Sc4BBi2 (I4/mmm) was studied in r2SCAN, where its bulk modulus equals 69 GPa. Sc4BiTe3 (Cmmm) was studied in PBEsol, where its bulk modulus equals 69 GPa. Within r2SCAN0, alpha-trimagnesium dibismuthide is found to have a bulk modulus of 44 GPa. In experiments on it, the bulk modulus is 37 GPa (trigonal CaAl2Si2-type, 300 K, equation of state fit to powder XRD). AgAlSe2 (P-4m2) was studied in r2SCAN+rVV10, where its bulk modulus equals 63 GPa.